First-principles data

HSE06 gives ordered Mg₀.₅Zn₀.₅Se in P3m1 a volume of 22.7 Å³ per atom. r2SCAN predicts that R-Nb₂O₅ (ε_[001] = +1.2%, uniaxial) has a volume of 14.1 Å³ per atom. In experiments on unstrained Nb2O5 (C2/m), the volume is 14.64 Å³/atom (diffraction). PBEsol predicts that ordered Pt₂Ge₀.₅Si₀.₅ in P4/mmm has a volume of 15.9 Å³ per atom. r2SCAN+rVV10 predicts that Bi1 Ga2 Sr1 in P2₁/m has a volume of 26.5 Å³ per atom. HISS predicts that As4 B1 Ga2 In1 in R3m has a volume of 21.5 Å³ per atom. r2SCAN predicts that As1 Cd1 K4 P1 in P2₁/m has a volume of 37.3 Å³ per atom. r2SCAN gives Al1 Cr1 Zn2 in P4/mmm a volume of 14.2 Å³ per atom. rVV10 gives Ga2 S3 in R3̄m (at 1.5 GPa) a volume of 18.9 Å³ per atom. As measured, Ga2 S3 (Cc) at ambient pressure has a volume of 21.34 Å³/atom (294 K, diffraction). BEEF-vdW gives Sr in Fm-3m a volume of 55.6 Å³ per atom. In experiments on it, the volume is 56.32 Å³/atom (diffraction). r2SCAN gives Hf1 Mo4 in C2/m a volume of 16.6 Å³ per atom. r2SCAN+rVV10 predicts that C₁₂H₁₇NS in P2₁ has a volume of 8.7 Å³ per atom. PBEsol predicts that Ni2 Si2 Zr1 in I4/mmm (at 2.5 GPa) has a volume of 13.2 Å³ per atom. As measured, Ni2 Si2 Zr1 (I4/mmm) at ambient pressure has a volume of 13.61 Å³/atom (diffraction).